First-principles data

compound & space group & case & experimental value & functional & remark & result \\
\hline
Ga8As7P & F-43m, #216 & O-on-P substitution (OP) & - & r²SCAN with HSE06 band edges & - & zero phonon line (electron capture at charge +1) 0.76 eV; relaxation energy (electron capture at charge +1) 0.06 eV; emission peak if radiative (electron capture at charge +1) 0.70 eV; emission width at 300 K (electron capture at charge +1) 0.13 eV \\
ScPtZn2 & Fm-3m, #225 & - & - & r²SCAN & - & permittivity at 633 nm (ε1) 2.6; permittivity at 633 nm (ε2) 23 \\
Bi8Te9 & R-3m, #166 & - & - & r²SCAN+rVV10 & - & calculated band gap with spin-orbit coupling 0.00 eV \\
V4Co5As5 & I-4, #82 & - & - & r²SCAN & - & highest phonon frequency 380 cm-1; highest longitudinal phonon frequency at gamma 380 cm-1; mean phonon frequency 240 cm-1; Debye temperature of the mean phonon frequency 460 K; widest phonon gap 0 cm-1; zero point energy 44.6 meV/atom \\
Y2Ir3Zn & R-3m & - & - & r²SCAN & - & plasma frequency 3.70 eV; rms Fermi velocity 3.86 ×10⁵ m/s; resistivity times mean free path 14.7 ×10⁻¹⁶ Ω m²; lowest plasma frequency 3.51 eV; highest plasma frequency 4.07 eV; resistivity times mean free path along best axis 13.9 ×10⁻¹⁶ Ω m² \\
PbZrO3/LaScO3 heterojunction, (001) orientation, at the in-plane lattice constant of LaScO3 & - & - & - & a dielectric-dependent hybrid with spin–orbit coupling & this method failed a lab check: barrier for electrons & electron barrier from the first layer into the second 1.908 eV \\
YMg14Ni & Amm2, #38 & - & - & r²SCAN & - & width of hyperbolic range 0.00 eV; mean interband ε2 from 800 to 2500 nm 74 \\
amorphous Al-Sr-Lu-Hf-O-N (cation ratio Al:Sr:Lu:Hf = 41:23:19:17, N/(N+O) = 0.35) & - & - & - & r²SCAN+rVV10 & a learned potential made the glass & density 5.944 g/cm³; Young's modulus 111.336 GPa; mean coordination of the cations 5.075; mean bond length 2.194 Å; formation energy -2.688 eV/atom \\
double perovskite NiMnIn2O6 & - & at 300 K & - & r²SCAN+U & - & frequency below which heat is carried (50%) 63 cm-1; frequency below which heat is carried (90%) 247 cm-1 \\
LaCrSi & Pnma & - & - & r²SCAN & - & gap slope with pressure 0.4 meV/GPa; calculated gap slope with log volume -0.03 eV; calculated least direct gap slope with log volume -0.02 eV; log moment slope with log volume 0.48; hydrostatic bulk modulus 68.4 GPa \\
Ca2MgO3 & P-3m1 & N on O's site, site 2d at 1/3 2/3 0.85, in the growth that favours it most & - & r²SCAN with HSE06 band edges & - & formation energy with Fermi level at valence band top (charge +2) -0.63 eV; formation energy with Fermi level at valence band top (charge +1) 0.24 eV; formation energy with Fermi level at valence band top (charge 0) 1.46 eV; formation energy with Fermi level at valence band top (charge -1) 3.96 eV \\
ZnBeTe2 & Pmn21, #31 & Zn-on-Te antisite defect (ZnTe), site 2a at 0 0.1 0.38 & - & r²SCAN+rVV10 with HSE06 band edges & - & zero phonon line (electron capture at charge 0) 1.35 eV; relaxation energy (electron capture at charge 0) 0.27 eV; mean phonon energy (electron capture at charge 0) 31 meV; lower bound on the Huang Rhys factor (electron capture at charge 0) 8.7; classical barrier to nonradiative capture (electron capture at charge 0) 1.09 eV; emission peak if radiative (electron capture at charge 0) 1.09 eV \\
BeAs2 & C2/c & at 600 K & - & r²SCAN & - & cubic forces at classical thermal displacements percent of harmonic 21; four phonon percent of heat carrying phonons scattering 12; tunnelling percent of conductivity 1 \\
TiSn7O16 & Immm & Sb on Sn's site, site 4j at 0.5 0 0.38 & - & DD-RSH-CAM & further charges may be stable & transition level above valence band (+1/0) 3.85 eV \\
GaTiF6 & P-1 & - & - & r²SCAN+U and HSE06 & - & electronic permittivity 2.23; ionic permittivity 4.25; refractive index 1.49; birefringence 0.016; reflectance below the gap 0.039; electronic polarisability 6.97 Å³ per formula unit \\
La3Ni2Cu9 & Immm & - & - & r²SCAN & - & colour CIELAB (L*) 79; colour CIELAB (a*) 2; colour CIELAB (b*) 3; colour CIELAB (C*) 4 \\
Nb6C5P & P-31m, #162 & - & - & LDA (VWN) & - & calculated band gap 0.0 eV \\
LaIrPdGe2 & P4/nmm, #129 & - & - & r²SCAN & - & states at the Fermi level 0.53 per eV per atom \\
RuCoNi2 & Imm2, #44 & +1.5% uniaxial strain along [001] & - & PBEsol & - & lattice constant a 2.503 Å; lattice constant b 8.149 Å; lattice constant c 4.446 Å; density 10.16 g/cm³; mean distance to the nearest neighbour 2.496 Å; shortest distance from Co to its first shell of neighbours 2.493 Å \\
Sr4TeSe3 & P2/c & - & - & HSE06 & - & calculated band gap 2.8 eV \\
Ti6NbMn2 & C2/m, #12 & - & - & r²SCAN & - & absorption of a small sphere in water (400 to 700 nm) 10 μm²/μm³; absorption of a small sphere in water (700 to 1350 nm) 4.1 μm²/μm³ \\
AlN & P63/mmc, #194 & - & AlN (P63mc): volume 10.43 Å³/atom (diffraction) & PET-OMat-S+D3(BJ) (machine-learned potential) & - & volume 8 Å³/atom \\
Mg5PdAg4 & P4/mmm, #123 & - & - & r²SCAN & - & bulk modulus 75 GPa \\
Cs2MgF4 & I4/mmm, #139 & - & - & HSE06 & - & calculated least direct gap 8.76 eV \\
tetragonal PbTiO3 (100)/BeSe (110) heterojunction & - & - & - & r²SCAN+rVV10 with HSE06 band edges & - & valence offset (film less substrate) -1.26 eV; conduction offset (film less substrate) -1.74 eV \\
1T-HfS2 & - & F-on-S substitution (FS) & - & r²SCAN+rVV10 with HSE06 band edges & further charges may be stable & transition level above valence band (+1/0) 1.83 eV; transition level below conduction band (+1/0) 0.02 eV \\
HfTi2GeO8 & Cmmm & - & - & DD-RSH-CAM & - & calculated band gap 4.4 eV \\
La2GeMoO8 & I-4, #82 & neutral La vacancy (VLa) (site 2 of 2), 24-atom cell, from the pure elements & - & LDA & doubtful: it includes the strain energy of another functional's geometry & formation energy 14.4 eV \\
Cd4Te3Se & P-43m & Te vacancy & - & r²SCAN+rVV10 with HSE06 band edges & further charges may be stable & transition level above valence band (+2/0) 0.83 eV; transition level below conduction band (+2/0) 0.61 eV \\
CaIrSn & Pnma, #62 & - & - & r²SCAN & - & colour CIELAB (L*) 80; colour CIELAB (a*) -3; colour CIELAB (b*) 14; colour CIELAB (C*) 14 \\
sulvanite Cu3VS4 & - & - & - & r²SCAN & signs depend on the cell's orientation & piezoelectric stress coefficient (e14) -0.10 C/m² \\
MgNbO3F & C2/m & - & - & HSE06 & - & calculated least direct gap 6.08 eV; calculated band gap with spin-orbit coupling 6.02 eV \\